Simulation summary

Crystal & Space group & System & Theory & Result & experiment \\
\hline
MoVAlO7 & P21 & - & r2SCAN & volume per atom 14.9 Å^3/atom & MoVAlO7 (Pnma): volume = 13.99 Å³/atom (293 K, diffraction) \\
ordered In0.5Al1.5O3 & R3 & Pb-on-In substitution, site fraction 1/4 & LDA & net spin magnetisation per cell 0.959 Bohr magnetons; maximum spin magnetic moment on a single atom 0.429 Bohr magnetons & - \\
Ga5Si11As4 & R3m & - & r2SCAN & ρ_calc 3.73 g cm⁻³; formation energy with respect to competing phases 38 meV per atom; E_coh per atom 3.99 eV/atom; Fermi-level density of states 0.12 per eV per atom & - \\
Rh2LaSi2 & I4/mmm & (0 0 1)-oriented surface, alternate slab termination & r2SCAN & workfunction 2.26 eV & - \\